First-principles data

At the r2SCAN+rVV10 level, a film of Fm-3m TiN(100) on C2/m Ga$_{2}$O$_{3}$(100) shows a shortest nearest-neighbor distance across the interface of 2.09 angstrom and an interface dipole of -1.06 eV.
According to GGA-PBEsol, WPt$_{3}$ (Pm-3m) (remark: without LO-TO splitting) has a highest Γ-point phonon frequency of 162 cm^-1.
According to rev-vdW-DF2, H$_{2}$MgF$_{4}$ (C2/m) has a hole effective mass (harmonic mean over directions) of 3.086 m_0.
At the PET-MAD-S 1.6 (machine-learned potential) level, Ag$_{2}$ZnSiS$_{2}$Te$_{2}$ (C2) shows a shear modulus (VRH average) of 16.45 GPa, a Hill Young's modulus E$_{H}$ of 44.66 GPa, a highest Γ-point phonon frequency of the simulation cell of 458.2 cm^-1, a ΔE vs. Fmm2 order of -2.714 meV atom⁻¹, a ν$_{H}$ of 0.357 and a polycrystalline longitudinal sound velocity of 3.783 km s⁻¹.
According to r2SCAN+rVV10, K$_{2}$LiZnBr$_{5}$ (Cmc2$_{1}$) has an electron DOS mass m$_{de}$ of 0.47 m_0, a 300 K effective density of conduction-band states N$_{C}$ of 8e+18 cm^-3, an energy distance from the lowest conduction band to the next of 0.59 eV, a m$_{h}$ of 2.2 m_0, a valence-band density-of-states effective mass of 4.5 m_0 and an effective valence band density of states (300 K) of 2.4e+20 cm^-3.
At the r²SCAN level, sodium bromate (P213) shows a 11 component of the elastic stiffness tensor in Voigt notation of 62.5 GPa, a 12 component of the elastic stiffness tensor in Voigt notation of 17.6 GPa and a 44 component of the elastic stiffness tensor in Voigt notation of 16.7 GPa. In experiments on it, the C11 is 55.8 GPa (at 298 K, by ultrasonic pulse superposition), the C12 is 19.1 GPa (cubic, single crystal, 298 K) and the C44 is 15.1 GPa (single crystal, 298 K, ultrasonic).
According to r2SCAN+rVV10, a (1 0 0) slab of C$_{2}$H$_{12}$N$_{6}$O$_{6}$S$_{2}$Zn (Fdd2) (H termination above N (out of NO), 2 H (out of H$_{3}$N), CNS (out of CNSO), O (out of CNSO), O, H, HN (out of H$_{3}$N), O (out of NO), H, ZnH$_{2}$ and NO, from the bulk band edges) has a surface ionization energy of 6.05 eV.
At the r2SCAN + spin-orbit coupling level, holes in CdZnSeS (P3m1) (remark: The undoped crystal's own electrons and holes change the coefficient by 10 μV/K or more up to 10¹⁸ per cm³ at 900 K, and the second set's often at heavier doping and lower temperature too. Those values hang on the gap, and on giving electrons and holes the same relaxation time. r2SCAN usually makes a gap too narrow. HSE06 gives these bands a gap of 1.53 eV) shows a largest ratio of power factor to scattering time at room temperature of 5.1 ×10¹⁰ W/(m K² s), a largest ratio of power factor to scattering time at 600 K of 18 ×10¹⁰ W/(m K² s) and a largest ratio of power factor to scattering time at 900 K of 34 ×10¹⁰ W/(m K² s).
At the GGA-PBEsol level, K$_{2}$O (R-3m) (remark: doubtful) shows an average ε$_{∞}$ of 3.490 and an isotropically averaged refractive index n(λ → ∞) of 1.868.
According to r2SCAN+rVV10 with HSE06 band edges, a bromine atom occupying a selenium lattice site in 3R-GaSe (3a site (0, 0, 0.29), most favorable growth conditions for the defect) has a formation energy ΔE$_{f}$ with the Fermi level at the center of the bandgap of 1.06 eV.
At the r²SCAN level, LaPd$_{5}$Au$_{2}$ (I4/mmm) shows a shear modulus of 35.5 GPa, a tensile modulus of 97.9 GPa, a Poisson ratio of 0.38, a ρ$_{calc}$ of 12.7 g cm⁻³, an inverse volume compressibility of 134 GPa and a universal elastic anisotropy index of 1.7.
At the derived from a search for surface states (r2SCAN) level, BeZnSi$_{2}$P$_{4}$ (I-4) (remark: may differ on a face or cut of like energy) shows a surface-to-bulk band gap ratio (semilocal DFT) of 55 %.